r²SCANh run on fluorite ceric oxide finished: average volume per atom = 13.2 Å3/atom [measured: volume 13.20 Å³/atom (diffraction)]
r²SCAN+rVV10 run on C30H28CuN8O6S2 (P-1, no. 2) finished: m_e* (16° from [110]) = 16 m_0